Computed values

Compound; Space group; Functional; Cell volume per atom [Å³/atom]; measured
Al₂Ga₂Ti₅Hf₃; No. 164; r²SCAN; 17.6; -
CrCsF₄; No. 189; r²SCAN; 17.2; volume = 17.28 Å³/atom (293 K, diffraction)